Simulation summary

r2SCAN+rVV10 predicts that Ge₃MoN₄ (space group P-1, #2) has a heat of formation of -0.3 eV/atom.
r2SCAN+rVV10 predicts that Bi(0001) on Mg2SiO4(100) (olivine structure) (remark: this method failed a lab check: a work of adhesion's change between two substrates) has a work of separation (WoS) of 0.39 J/m^2, a work of adhesion (capped at twice the metal surface energy) of 0.39 J/m^2 and a Young's contact angle of 75 °.
r2SCAN+rVV10 shifted to the HSE06 gap predicts that C9H10N2O4 (space group P-1) has an energy at which direct absorption first reaches 1 per micrometre of 2.99 eV, a theoretical absorption threshold measured from the band-gap energy of 0.00 eV, an energy at which direct absorption first reaches 10 per micrometre of 3.01 eV, a linear absorption coefficient (direct transitions, 589 nm) of 0.00 per μm and a limiting efficiency of a 0.5-micrometre-thick solar cell based on the direct absorption spectrum of 3.5 %.
r²SCAN gives K₂Y₂Sb₂S₉ (space group Pba2, #32) a distance to the convex hull of 0.0 meV per atom, a crystal binding energy relative to isolated atoms of 4.05 eV/atom, a density of 3.54 g/cm³ and a formation energy with SOC of -1.274 eV/atom.
r²SCAN predicts that substitutional La on the Co site at the CoSi₂(001)/Si₀.₅Ge₀.₅(001) interface (1.62×10¹⁴ per cm²) (remark: another sort of site lies lower; a lone dopant may differ; an idealized interface; this method failed its lab check) has a dopant-induced shift of the electron Schottky barrier of -0.07 eV.
r²SCAN gives Ba2Au2Zn3 (space group C2/m) a g(EF) of 0.63 per eV per atom.
r²SCAN gives the (100) surface of Cs2CuAuCl2Br4 (space group I4/mmm) (7.5 Å film) a surface EA of 5.1 eV.
r²SCAN predicts that the Ta-N pair (TaZr–NO) in baddeleyite (ZrO₂) (remark: N_O–Ta_Zr(+8) may not be converged; N_O–Ta_Zr(+6) may not be converged) has a (8+/6+) transition level above the valence band of -0.63 eV.
r²SCAN predicts that Ca₂PtZn₃Ge₄ (space group P-4m2, #115) has an unscreened Drude plasma frequency ħω_p of 4.85 eV, an unscreened plasma energy (minimum over polarisation directions) of 3.53 eV, a lowest plasmon energy of 14.42 eV, a solar absorptance of an opaque sample of 38 %, a T_lum (film thickness 10 nm) of 29 % and a hyperbolic bandwidth of 0.00 eV.
r²SCAN predicts that La₃Mg₂Zn (space group P4/mmm, #123) has a net magnetization of 0.0 Bohr magnetons per atom.
r²SCAN predicts that SrCu₃Ga₂ (space group Cmcm, #63) has a Cu 3d orbital occupancy per atom of 9.7, a DOS-weighted average of E − EF over occupied Cu 3d states of -3.27 eV, a Ga 4s orbital occupancy per atom of 1.2, a DOS-weighted average of E − EF over occupied Ga 4s states of -6.98 eV, a Ga 4p orbital occupancy per atom of 2.9 and a DOS-weighted average of E − EF over occupied Ga 4p states of -3.26 eV.
GGA-PBEsol predicts that ordered Hf₀.₇₅Zr₀.₂₅B (space group Cm, #8) has a heat of formation of -0.8 eV/atom.
r2SCAN+rVV10 predicts that RbSmS₂ (space group R-3m, #166) has an average volume per atom of 28 Å3/atom. Experimentally, it has a volume of 28.34 Å³/atom (293 K, diffraction).
r2SCAN+rVV10 gives amorphous 81.7TiO₂·18.3Bi₂O₃ (remark: a learned potential made the glass) a density of 5.75 g/cm³.
r²SCAN gives MnZr₄S₈ (space group F-43m, #216) a net magnetization of 0.0 Bohr magnetons per atom.
r²SCAN gives Mg₂PdZn (space group Cmcm, #63) a N_4d(EF) of Pd in states/(eV·Pd atom) of 0.12 and a N_3d(EF) of Zn in states/(eV·Zn atom) of 0.007.
r2SCAN+rVV10 gives Zn2SnAs3 (space group Cc) (remark: metallic, and in good metals electrons carry most of the heat) a Pugh's ductility index (B/G) of 3.11, a longitudinal wave velocity of 4.10 km/s, a S-wave velocity VS of 1.95 km/s, a Debye-averaged speed of sound of 2.19 km/s, a Debye temperature (ΘD) of 227 K and a κ_min of 0.54 W/m-K.
PBE0 gives the Sc-La pair (ScHf–LaZr) in ordered Hf₀.₅Zr₀.₅O₂ (space group Pc, #7) (an ordered alloy) (remark: the host may rearrange around La_Zr–Sc_Hf(+1); the host may rearrange around La_Zr(+1)) an E_bind for (La_Zr–Sc_Hf)⁺ from La_Zr⁺ + Sc_Hf⁰ (positive if bound) of 1.14 eV.
r²SCAN gives ZrF4 (space group P21/c) a C46 of 7.5 GPa.
PET-OMat-S (machine-learned potential) predicts that Ta₂Ir₅Co (space group Amm2, #38) has a Hill shear modulus of 147.5 GPa, an E_VRH of 379.7 GPa, a polycrystalline Poisson's ratio ν (Hill average) of 0.287, an aggregate compressional wave velocity VP of 5.035 km/s, a transverse elastic wave velocity in the polycrystal of 2.750 km/s and an elastic-constant Debye temperature TD of 372.6 K.
r2SCAN+rVV10 with HSE06 band edges predicts that a F substitutional on Te (FTe) in ordered Cd₀.₈Zn₀.₂Te (space group R3m, #160) (site 3a at 0 0 0.15, in the growth that favours it most) has a formation energy with the Fermi level at midgap of 1.33 eV.
HSE06 predicts that RbTlCaBr₄ (space group I4mm, #107) has a theoretical energy band gap of 5.1 eV.
r2SCAN+rVV10 predicts that GaAlTe₃ (space group Cc, #9) has an E(VB) − E(VB−1) of 0.12 eV.
r2SCAN+SOC gives RbAuBr₃ (space group C2/m, #12) (remark: The undoped crystal's own electrons and holes change the coefficient by 10 μV/K or more up to 10¹⁹ per cm³ at 600 K and up to 10²⁰ at 900 K, and the second set's often at heavier doping and lower temperature too. Those values, of which some even have their sign reversed, hang on the gap, and on giving electrons and holes the same relaxation time. r2SCAN usually makes a gap too narrow. HSE06 gives these bands a gap of 0.76 eV) a thermoelectric power of the undoped crystal along its lowest-resistivity direction at 300 K of -494 μV K⁻¹, a thermoelectric power of the undoped crystal along its lowest-resistivity direction at 600 K of -224 μV K⁻¹, a thermoelectric power of the undoped crystal along its lowest-resistivity direction at 900 K of -146 μV K⁻¹, an intrinsic S at T = 300 K along the principal axis with the second-largest σ of 145 μV K⁻¹, an intrinsic S at T = 600 K along the principal axis with the second-largest σ of 42 μV K⁻¹ and an intrinsic S at T = 900 K along the principal axis with the second-largest σ of 6 μV K⁻¹.